First-principles data

We ran r2SCAN meta-GGA on alpha-lithium oxide and found that its volume is 8.0 Å³/atom. Measurements on it find a volume of 8.23 Å³/atom (diffraction).
When orthorhombic Na2ZnSi (#63) is calculated with r2SCAN meta-GGA, the unscreened plasma frequency is 0.65 eV, the RMS Fermi velocity is 2.54 ×10⁵ m/s, the electrical resistivity times electron MFP is 315 ×10⁻¹⁶ Ω m², the minimum plasma frequency is 0.42 eV, the plasma frequency along the direction where it is highest is 0.86 eV and the ρ0λ along the best axis is 191 ×10⁻¹⁶ Ω m².
When cubic In4Bi3Sb (#215) is calculated with PBEsol+D3(BJ), the calculated energy gap is 0.00 eV.
When Na3Fe(CO3)(PO4) (P21/m) is calculated with r2SCAN+U, the K0 is 72 GPa.
We ran HSE06+D3(BJ) on a two-dimensional crystal of trigonal arsenic (#164) (1 monolayer) and found that its calculated minimum direct energy gap is 2.848 eV. When bulk As (orthorhombic, Cmce) is measured, the band gap is 0.3 eV (approximate, electrical gap, conductivity vs temperature).
When orthorhombic Mg2CoIrP2 (#72) is calculated with r2SCAN meta-GGA, the Fermi-level DOS projected onto Co 3d orbitals (per eV per Co atom) is 0.56, the Fermi-level DOS projected onto Ir 5d orbitals (per eV per Ir atom) is 0.38 and the Fermi-level DOS projected onto P 3p orbitals (per eV per P atom) is 0.31.
When SrNiAuCd (R3m) is calculated with DFT (PBEsol) (remark: without LO-TO splitting), the highest-frequency Γ mode without LO–TO splitting is 197 cm⁻¹.
We ran r2SCAN+rVV10 on monoclinic SnIrS4 (#12) and found that its exfoliation energy per unit area is 23.3 meV/Å², its E_exf per atom is 88 meV atom⁻¹, its exfoliation energy E_exf referenced to a more stable stacking sequence is 29.6 meV/Å², its single-layer electronic density of states at the Fermi energy is 0.53 per eV per atom and its work function W of the 2D sheet is 6.48 eV.
We ran r2SCAN+rVV10 on monoclinic C11H7ClFN3O (#9) and found that its occupation n_2p per C atom is 2.6, its carbon 2p band centre (filled states only, valence band top at zero) is -5.41 eV, its occupation n_1s per H atom is 0.6, its hydrogen 1s band centre (filled states only, valence band top at zero) is -6.39 eV, its occupation n_2p per O atom is 4.6 and its oxygen 2p band centre (filled states only, valence band top at zero) is -3.30 eV.
When rhombohedral manganese diselenide (#166) is calculated with r2SCAN+rVV10, the Fermi-level density of states is 0.25 per eV per atom.
When a Ga dopant on an In site in monoclinic InBiO4 (#13) (1 in every 4 substituted) is calculated with MACE-MPA-0+D3(BJ) (machine-learned potential), the energy of substitution is -0.24 eV.
We ran r2SCAN meta-GGA on rock-salt calcium sulfide and found that its effective longitudinal optical phonon frequency is 43 meV.
When glassy La-Si-O-N (cation ratio La:Si = 56:44, N/(N+O) = 0.3) is calculated with a learned potential, the dens. is 5.061 g/cm3, the number of atoms per unit volume is 67.204 atoms/nm³ and the mean cationic coordination number is 5.720.
We ran DFT (PBEsol) on the (1 1 0) surface of cubic barium hexafluorosilicate (#225) (6.0 Å thick layer) and found that its surface electron affinity is 2.18 eV.
We ran r2SCAN meta-GGA on orthorhombic Ni6ZnGa5 (#65) and found that its (ρλ)_max (worst transport axis) is 7.95 ×10⁻¹⁶ Ω m².
When monoclinic KReF5 (#15) is calculated with r2SCAN meta-GGA, the average Bader charge of K is 0.92 e, the average Bader charge of Re is 2.56 e and the average Bader charge of F is -0.70 e.
When Mg on Na's site in NaPr(SeO4)2 (P-1) is calculated with r2SCAN with HSE06 band edges, the zero-phonon line (ZPL) for hole capture at q = -1 is 3.32 eV, the Franck-Condon shift dFC for capture of a hole by a center of charge -1 is 1.46 eV, the mean energy of the phonons coupled to hole capture by a centre of charge -1 is 43 meV, the classical barrier ΔEb for non-radiative hole capture in the -1 charge state is 0.59 eV, the vertical emission energy for radiative hole capture by the -1 state is 1.86 eV and the free-to-bound emission linewidth at room temperature (hole capture in charge state -1) is 0.72 eV.
We ran BLYP on V7Al (Cmmm) and found that its density of electronic states g(E) within roughly 0.2 eV on either side of the Fermi level is 1.206 states/eV per atom.
We ran r2SCAN meta-GGA on hexagonal CaNi2Al (#194) and found that its second-order elastic constant C11 is 163 GPa, its second-order elastic constant C12 is 69.1 GPa, its second-order elastic constant C13 is 24.8 GPa, its second-order elastic constant C33 is 97.4 GPa and its second-order elastic constant C44 is 19.5 GPa.
When orthorhombic Sc3Hf2Zn3 (#71) is calculated with r2SCAN meta-GGA, the ε′(633 nm) is 1.5 and the imaginary dielectric function ε2(633 nm) is 18.
When Ba3SrHf4O12 (Amm2) (+2.4% biaxial strain in the (001) plane) is calculated with r2SCAN meta-GGA, the lowest zone-centre optic mode frequency (negative when imaginary) is -53.60 cm⁻¹, the direction-averaged optical dielectric constant is 4.260 and the isotropically averaged refractive index n(λ → ∞) is 2.064.
When orthorhombic vanadium(III) metaphosphate (#19) is calculated with r2SCAN+U, the effective density of states for holes at room temperature is 1.2e+21 per cm³, the spacing between the uppermost valence band and the next one of like spin is 0.00 eV and the depth of the opposite-spin valence-band top below the VBM is 2.02 eV.
We ran r2SCAN + spin-orbit coupling on rhombohedral Na2AgScCl6 (#146) and found that its r2SCAN+SOC band gap is 3.30 eV.
When a chemically disordered alloy of CuGa(Te1−xSx)2 (x = 0.75) (#122) is calculated with r2SCAN+rVV10, the E_mix is 43.2 meV atom⁻¹, the enthalpic interaction parameter is 0.460 eV per shared site, the crystallographic density Dx is 5.01 g/cm3 and the volume in excess of the Vegard's law prediction is 0.0 %.